Calculated properties

WNbC (space group P-3m1) | PBEsol+DMFT | electronic heat capacity coefficient γ 2.910 mJ/(mol K²)
Zn₄CuRh₃ (space group Cmcm, No. 63) | PBEsol+DMFT | electronic heat capacity coefficient γ 4.880 mJ/(mol K²)
AgTi (space group Pmma, No. 51), +2.4% (010) biaxial strain | PBEsol+DMFT | electronic heat capacity coefficient γ 11.528 mJ/(mol K²)
Co3Sn2 (space group P4/mmm), on the lattice of Co3Ga2 | PBEsol+DMFT | electronic heat capacity coefficient γ 36.060 mJ/(mol K²)
Co₂Ni (space group Fd3̄m, No. 227), keeping the RhCo₂ lattice | PBEsol+DMFT | electronic heat capacity coefficient γ 109.29 mJ/(mol K²)
CoInSn4 (space group P4/mmm) | PBEsol+DMFT | electronic heat capacity coefficient γ 13.422 mJ/(mol K²)
AlTaTi₂ (space group P4/mmm, No. 123) | PBEsol+DMFT | electronic heat capacity coefficient γ 10.676 mJ/(mol K²)
ReV₃S₆Se₂ (space group Imm2, No. 44) | PBEsol+DMFT | electronic heat capacity coefficient γ 26.74 mJ/(mol K²)
Zr4Pt2NiPd (space group Pm), +0.8% biaxial strain in the (001) plane | PBEsol+DMFT | electronic heat capacity coefficient γ 14.520 mJ/(mol K²)
PdRhAs, slab cut parallel to the (100) plane, ~8 Å thick, indexed on the ordered crystal's axes, outermost Rh replaced by Co | PBEsol+DMFT | electronic heat capacity coefficient γ 6.468 mJ/(mol K²)
CdMoNbC (space group P3̄m1, No. 164) | PBEsol+DMFT | electronic heat capacity coefficient γ 7.208 mJ/(mol K²)
CoTa₂ (space group I4/mcm, No. 140), -1% (110) biaxial strain | PBEsol+DMFT | electronic heat capacity coefficient γ 5.775 mJ/(mol K²)
Ni₃BaSi (space group P4/nmm, No. 129), keeping the BaAu₃Si lattice | PBEsol+DMFT | electronic heat capacity coefficient γ 93.10 mJ/(mol K²)
CsCl-type ruthenium monoaluminide (RuAl) | PBEsol+DMFT | electronic heat capacity coefficient γ 4.554 mJ/(mol K²)
CdI2-type palladium ditelluride (PdTe2) | PBEsol+DMFT | electronic heat capacity coefficient γ 3.510 mJ/(mol K²) [expt.: Sommerfeld coefficient 6 mJ/(mol K²) (from 0.4 to 3 K, from the normal state's heat capacity, on a single crystal)]
AlCr₄GeC₂ (space group P6̄m2, No. 187) | PBEsol+DMFT | electronic heat capacity coefficient γ 21.168 mJ/(mol K²)
Au₂WNb (space group Pmmm, No. 47) | PBEsol+DMFT | electronic heat capacity coefficient γ 8.620 mJ/(mol K²)
HgCo₅ (space group Cmmm, No. 65) | PBEsol+DMFT | electronic heat capacity coefficient γ 145.38 mJ/(mol K²)
IrMoTaSc (space group F4̄3m, No. 216) | PBEsol+DMFT | electronic heat capacity coefficient γ 14.876 mJ/(mol K²)
Rh₄IrCo₅La₂ (space group C2/m, No. 12) | PBEsol+DMFT | electronic heat capacity coefficient γ 126.0 mJ/(mol K²)
AuCo₂Sc₄ (space group R3̄m, No. 166) | PBEsol+DMFT | electronic heat capacity coefficient γ 8.827 mJ/(mol K²)
Co₃W (space group R3̄m, No. 166) | PBEsol+DMFT | electronic heat capacity coefficient γ 16.780 mJ/(mol K²)
Al₆Ga₂Mn (space group P6̄2m, No. 189) | PBEsol+DMFT | electronic heat capacity coefficient γ 7.425 mJ/(mol K²)
Co₆BSn₂ (space group P6̄2m, No. 189) | PBEsol+DMFT | electronic heat capacity coefficient γ 108.18 mJ/(mol K²)